Experiment gives InP (F-43m) a linear thermal expansion coefficient of 4.75 10⁻⁶/K (288 to 923 K), a Grüneisen parameter of 0.6 (high-temperature value, thermal expansion) and a standard entropy of 59.8 J/(mol K) (298.15 K, evaluated compilation). Experiment gives InP (cubic, F-43m) a heat capacity of 45.44 J/(mol K). With PBEsol, we obtain for indium(III) phosphide (InP) (space group P42/mnm) a lowest optical phonon frequency at Γ (imaginary shown as negative) of 18.16 cm^-1, an average linear thermal expansion coefficient at 300 K of 3.919 ×10⁻⁶ K⁻¹, an average Grüneisen parameter at 300 K of 0.505, a constant-pressure heat capacity (Cp) at 300 K of 45.46 J/(mol K) and a third-law entropy at 298.15 K of 65.88 J/(mol K).
With PET-OMAD-S (machine-learned potential), we obtain for SrB2C2 (space group I4/mcm) a lowest optical phonon frequency at Γ (imaginary shown as negative) of 146.0 cm^-1, an average linear thermal expansion coefficient at 300 K of 4.365 ×10⁻⁶ K⁻¹, an in-plane (⊥ c) coefficient of linear thermal expansion at 300 K of 2.269 ×10⁻⁶ K⁻¹, a c-axis coefficient of thermal expansion (CTE) at 300 K of 8.557 ×10⁻⁶ K⁻¹, an average Grüneisen parameter at 300 K of 0.720 and a constant-pressure heat capacity (Cp) at 300 K of 71.15 J/(mol K).
Calculations on GaBNP (space group Pmc21) with PET-OMAD-S (machine-learned potential) yield a lowest optical phonon frequency at Γ (imaginary shown as negative) of 123.8 cm^-1, an average linear thermal expansion coefficient at 300 K of 4.649 ×10⁻⁶ K⁻¹, an average Grüneisen parameter at 300 K of 0.924, a constant-pressure heat capacity (Cp) at 300 K of 68.36 J/(mol K) and a third-law entropy at 298.15 K of 59.12 J/(mol K).
With PBEsol, we obtain for VRhSn (space group F-43m) a lowest optical phonon frequency at Γ (imaginary shown as negative) of 200.0 cm^-1, an average linear thermal expansion coefficient at 300 K of 7.218 ×10⁻⁶ K⁻¹, an average Grüneisen parameter at 300 K of 1.652, a constant-pressure heat capacity (Cp) at 300 K of 70.44 J/(mol K) and a third-law entropy at 298.15 K of 93.93 J/(mol K).
Calculations on rhombohedral perovskite BiAlO3 with PET-OMAD-S (machine-learned potential) yield a lowest optical phonon frequency at Γ (imaginary shown as negative) of 79.22 cm^-1, an average linear thermal expansion coefficient at 300 K of 5.869 ×10⁻⁶ K⁻¹, an average Grüneisen parameter at 300 K of 0.810, a constant-pressure heat capacity (Cp) at 300 K of 97.00 J/(mol K) and a third-law entropy at 298.15 K of 102.25 J/(mol K).
With PBEsol, we obtain for chalcopyrite BeSiAs2 a lowest optical phonon frequency at Γ (imaginary shown as negative) of 114.9 cm^-1, an average linear thermal expansion coefficient at 300 K of 4.688 ×10⁻⁶ K⁻¹, an average Grüneisen parameter at 300 K of 0.641, a constant-pressure heat capacity (Cp) at 300 K of 81.84 J/(mol K) and a third-law entropy at 298.15 K of 93.00 J/(mol K).
With PET-OMAD-S (machine-learned potential), we obtain for Ba2BiI (space group R-3m) a lowest optical phonon frequency at Γ (imaginary shown as negative) of 50.71 cm^-1, an average linear thermal expansion coefficient at 300 K of 27.70 ×10⁻⁶ K⁻¹, an average Grüneisen parameter at 300 K of 1.695, a constant-pressure heat capacity (Cp) at 300 K of 103.08 J/(mol K) and a third-law entropy at 298.15 K of 224.28 J/(mol K).
Calculations on BaZrN2 (space group P4/nmm) with PBEsol yield a lowest optical phonon frequency at Γ (imaginary shown as negative) of 73.72 cm^-1, an average linear thermal expansion coefficient at 300 K of 7.533 ×10⁻⁶ K⁻¹, an average Grüneisen parameter at 300 K of 1.269, a constant-pressure heat capacity (Cp) at 300 K of 82.88 J/(mol K) and a third-law entropy at 298.15 K of 103.20 J/(mol K).
With PBEsol, we obtain for FeCoAl2 (space group Fm-3m) a lowest optical phonon frequency at Γ (imaginary shown as negative) of 242.2 cm^-1, an average linear thermal expansion coefficient at 300 K of 8.764 ×10⁻⁶ K⁻¹, an average Grüneisen parameter at 300 K of 1.599, a constant-pressure heat capacity (Cp) at 300 K of 88.56 J/(mol K) and a third-law entropy at 298.15 K of 85.56 J/(mol K).
With PET-OMAD-S (machine-learned potential), we obtain for CdBiP (space group I212121) a lowest optical phonon frequency at Γ (imaginary shown as negative) of 35.46 cm^-1, an average linear thermal expansion coefficient at 300 K of 8.327 ×10⁻⁶ K⁻¹, an average Grüneisen parameter at 300 K of 0.603, a constant-pressure heat capacity (Cp) at 300 K of 71.43 J/(mol K) and a third-law entropy at 298.15 K of 130.35 J/(mol K).
When AgGaS2 (I-42d) is measured, the heat capacity is 97.6 J/(mol K) (292 K) and the standard entropy is 145.1 J/(mol K) (298 K, EMF). When AgGaS2 (chalcopyrite, I-42d) is measured, the linear thermal expansion coefficient is 3.33 10⁻⁶/K (301 K, average over axes, X-ray powder diffraction). With PET-OMAD-S (machine-learned potential), we obtain for AGS (AgGaS2) (space group Cc) a lowest optical phonon frequency at Γ (imaginary shown as negative) of 35.19 cm^-1, an average linear thermal expansion coefficient at 300 K of 5.298 ×10⁻⁶ K⁻¹, an average Grüneisen parameter at 300 K of 0.602, a constant-pressure heat capacity (Cp) at 300 K of 91.28 J/(mol K) and a third-law entropy at 298.15 K of 136.72 J/(mol K).
When SiC (4H, P63mc) at ambient pressure is measured, the linear thermal expansion coefficient is 4 10⁻⁶/K, the linear thermal expansion coefficient is 4.2 10⁻⁶/K (in the basal plane), the linear thermal expansion coefficient is 4.68 10⁻⁶/K (along c) and the heat capacity is 27.6 J/(mol K) (298 K). When SiC (phase not stated) at ambient pressure is measured, the Grüneisen parameter is 0.76 (300 K). With r²SCAN, we obtain for 4H-silicon carbide (SiC) (under an applied pressure of 7.5 GPa) a lowest optical phonon frequency at Γ (imaginary shown as negative) of 200.6 cm^-1, an average linear thermal expansion coefficient at 300 K of 1.891 ×10⁻⁶ K⁻¹, an in-plane (⊥ c) coefficient of linear thermal expansion at 300 K of 1.853 ×10⁻⁶ K⁻¹, a c-axis coefficient of thermal expansion (CTE) at 300 K of 1.967 ×10⁻⁶ K⁻¹, an average Grüneisen parameter at 300 K of 0.679 and a constant-pressure heat capacity (Cp) at 300 K of 25.82 J/(mol K).
With r²SCAN, we obtain for ScBa2TaO6 (space group Amm2) a lowest optical phonon frequency at Γ (imaginary shown as negative) of 87.48 cm^-1, an average linear thermal expansion coefficient at 300 K of 5.865 ×10⁻⁶ K⁻¹, an average Grüneisen parameter at 300 K of 0.998, a constant-pressure heat capacity (Cp) at 300 K of 204.7 J/(mol K) and a third-law entropy at 298.15 K of 235.7 J/(mol K).
With PBEsol, we obtain for Al3GaP2As2 (space group Pmm2) a lowest optical phonon frequency at Γ (imaginary shown as negative) of 75.71 cm^-1, an average linear thermal expansion coefficient at 300 K of 3.748 ×10⁻⁶ K⁻¹, an average Grüneisen parameter at 300 K of 0.530, a constant-pressure heat capacity (Cp) at 300 K of 173.68 J/(mol K) and a third-law entropy at 298.15 K of 206.88 J/(mol K).
With PET-OMAD-S (machine-learned potential), we obtain for Cu2HfP2 (space group P-3m1) a lowest optical phonon frequency at Γ (imaginary shown as negative) of 102.6 cm^-1, an average linear thermal expansion coefficient at 300 K of 12.55 ×10⁻⁶ K⁻¹, an average Grüneisen parameter at 300 K of 2.069, a constant-pressure heat capacity (Cp) at 300 K of 115.55 J/(mol K) and a third-law entropy at 298.15 K of 160.65 J/(mol K).
Calculations on MgTiRhIn (space group F-43m) with PBEsol yield a lowest optical phonon frequency at Γ (imaginary shown as negative) of 156.2 cm^-1, an average linear thermal expansion coefficient at 300 K of 12.21 ×10⁻⁶ K⁻¹, an average Grüneisen parameter at 300 K of 2.045, a constant-pressure heat capacity (Cp) at 300 K of 94.24 J/(mol K), a third-law entropy at 298.15 K of 126.00 J/(mol K) and a refractive index difference ne − no of 0.000.
With PET-OMAD-S (machine-learned potential), we obtain for AlBNP (space group Pmc21) a lowest optical phonon frequency at Γ (imaginary shown as negative) of 164.6 cm^-1, an average linear thermal expansion coefficient at 300 K of 4.245 ×10⁻⁶ K⁻¹, an average Grüneisen parameter at 300 K of 0.864, a constant-pressure heat capacity (Cp) at 300 K of 65.56 J/(mol K) and a third-law entropy at 298.15 K of 50.24 J/(mol K).
Calculations on MgYPt2 (space group Fm-3m) with LDA yield a lowest optical phonon frequency at Γ (imaginary shown as negative) of 74.13 cm^-1, an average linear thermal expansion coefficient at 300 K of 13.38 ×10⁻⁶ K⁻¹, an average Grüneisen parameter at 300 K of 2.347, a constant-pressure heat capacity (Cp) at 300 K of 99.44 J/(mol K) and a third-law entropy at 298.15 K of 169.52 J/(mol K).
Calculations on potassium palladium(II) chloride (K2PdCl4) (space group P4/mmm) with PBEsol yield a lowest optical phonon frequency at Γ (imaginary shown as negative) of 77.00 cm^-1, an average linear thermal expansion coefficient at 300 K of 45.69 ×10⁻⁶ K⁻¹, an in-plane (⊥ c) coefficient of linear thermal expansion at 300 K of 35.05 ×10⁻⁶ K⁻¹, a c-axis coefficient of thermal expansion (CTE) at 300 K of 66.97 ×10⁻⁶ K⁻¹, an average Grüneisen parameter at 300 K of 1.413 and a constant-pressure heat capacity (Cp) at 300 K of 174.93 J/(mol K).
Calculations on MoGeSi (space group I4mm) with PET-OMAD-S (machine-learned potential) yield a lowest optical phonon frequency at Γ (imaginary shown as negative) of 200.2 cm^-1, an average linear thermal expansion coefficient at 300 K of 8.418 ×10⁻⁶ K⁻¹, an in-plane (⊥ c) coefficient of linear thermal expansion at 300 K of 7.946 ×10⁻⁶ K⁻¹, a c-axis coefficient of thermal expansion (CTE) at 300 K of 9.363 ×10⁻⁶ K⁻¹, an average Grüneisen parameter at 300 K of 1.771 and a constant-pressure heat capacity (Cp) at 300 K of 67.92 J/(mol K).
Calculations on RuPt3 (space group Pmmm) with PET-OMAD-S (machine-learned potential) yield a lowest optical phonon frequency at Γ (imaginary shown as negative) of 99.95 cm^-1, an average linear thermal expansion coefficient at 300 K of 7.904 ×10⁻⁶ K⁻¹, an average Grüneisen parameter at 300 K of 2.408, a constant-pressure heat capacity (Cp) at 300 K of 97.40 J/(mol K) and a third-law entropy at 298.15 K of 144.80 J/(mol K).
With r²SCAN, we obtain for ScAgSe2 (space group P-421m) a lowest optical phonon frequency at Γ (imaginary shown as negative) of 38.97 cm^-1, an average linear thermal expansion coefficient at 300 K of 15.16 ×10⁻⁶ K⁻¹, an in-plane (⊥ c) coefficient of linear thermal expansion at 300 K of 28.30 ×10⁻⁶ K⁻¹, a c-axis coefficient of thermal expansion (CTE) at 300 K of -11.12 ×10⁻⁶ K⁻¹, an average Grüneisen parameter at 300 K of 1.651 and a constant-pressure heat capacity (Cp) at 300 K of 98.04 J/(mol K).
With PBEsol, we obtain for MoAs2 (space group Cmc21) a lowest optical phonon frequency at Γ (imaginary shown as negative) of 137.9 cm^-1, an average linear thermal expansion coefficient at 300 K of 7.210 ×10⁻⁶ K⁻¹, an average Grüneisen parameter at 300 K of 1.483, a constant-pressure heat capacity (Cp) at 300 K of 70.05 J/(mol K) and a third-law entropy at 298.15 K of 85.50 J/(mol K).
Calculations on Cd2HgZnSe4 (space group P-4m2) with PET-OMAD-S (machine-learned potential) yield a lowest optical phonon frequency at Γ (imaginary shown as negative) of 21.60 cm^-1, an average linear thermal expansion coefficient at 300 K of 3.878 ×10⁻⁶ K⁻¹, an average Grüneisen parameter at 300 K of 0.417, a constant-pressure heat capacity (Cp) at 300 K of 192.64 J/(mol K) and a third-law entropy at 298.15 K of 347.68 J/(mol K).